BiInMnO6 (space group P-31c) by r2SCAN+U -> mean Bader effective charge Q_B of Bi 2.62 e, mean Bader effective charge Q_B of Mn 2.03 e, mean Bader effective charge Q_B of In 2.06 e, mean Bader effective charge Q_B of O -1.12 e
alpha-P3N5 (space group C2/c), interstitial N by r2SCAN with HSE06 band edges (remark: further charges may be stable) -> number of unpaired spins in charge state +1 0.00, number of unpaired spins in charge state 0 1, number of unpaired spins in charge state -1 0.00, number of unpaired spins in charge state -3 0.00
CN3Nb2Ta2 (space group P-3m1) by HSE06 -> enthalpy of formation -0.92 eV atom⁻¹
FrCm(SO4)2 (space group P-3) by r2SCAN -> hole effective mass m_h* in the (001) plane 7.6 m₀
Ba2CoGa (space group R3m), +1% uniaxial strain along [11-20], other dimensions held by r2SCAN -> min. optical phonon freq. at Γ (imag. as negative) 30.64 cm^-1
As3Cd3Ce (space group Cmcm) by HSE06 -> calculated band gap 1.14 eV
Ca2Cu3 (space group Immm) by r2SCAN -> enthalpy of formation -0.10 eV atom⁻¹
Cl4Cs2Mg (space group Pnma), (101) face, outermost layer half a plane of Cl, subsurface half a plane of Cl and CsMg by r2SCAN+rVV10 -> outward relaxation of surface Cl atoms relative to the slab center -0.16 angstrom
BHf4N3 (space group Pm-3m), (210) face, outermost layer Hf2N2, subsurface Hf2BN and, on the other side, outermost layer Hf2BN, subsurface Hf2N2 by r2SCAN -> average surface energy of the two slab faces 2.48 J/m^2, mean tensile surface stress τ (in-plane average) 1.5 N/m
NbPZr (space group I4/mmm) by PBEsol -> volume 16.8 Å3/atom [experiment: NbPZr (Pnma): volume 17.08 Å³/atom (diffraction)]
F4InSc (space group C2/c), positive charge carriers (holes) by r2SCAN with spin–orbit coupling -> peak thermoelectric power factor per relaxation time at 300 K 7.3 ×10¹⁰ W/(m K² s), peak thermoelectric power factor per relaxation time at 600 K 17 ×10¹⁰ W/(m K² s), peak thermoelectric power factor per relaxation time at 900 K 25 ×10¹⁰ W/(m K² s)
F4Pb (space group I4/mmm) by r2SCAN+rVV10 and r2SCAN -> electron polaron coupling constant α 4.09, polaron binding energy for electrons 153 meV, e⁻ polaron eff. mass 1.7 m₀, Fröhlich coupling constant α for holes 11.1, average LO phonon energy 35 meV
C11H12CuMoN2O9P2 (space group P-1) by r2SCAN+rVV10 -> saturation magnetization 0.031 T
amorphous (HfO2)0.71(Nb2O5)0.29 by r2SCAN+rVV10 (remark: a learned potential made the glass) -> Cahill-Watson-Pohl minimum thermal conductivity at T = 300 K 0.90 W/m·K, high-T Cahill-Watson-Pohl minimum thermal conductivity 1.0 W/m·K, longitudinal wave velocity 4.78 km/s, transverse sound velocity 2.56 km/s
perovskite BaZrS3 (space group Pnma), La on Ba's site, in the growth that favours it most by r2SCAN+rVV10 with HSE06 band edges -> defect formation energy of the +1 charge state for E_F at the valence band edge -1.81 eV, defect formation energy of the 0 charge state for E_F at the valence band edge -0.01 eV
H2O6STh (space group Pnma) by r2SCAN -> Fröhlich coupling constant α for holes 8.53, average LO phonon energy 57 meV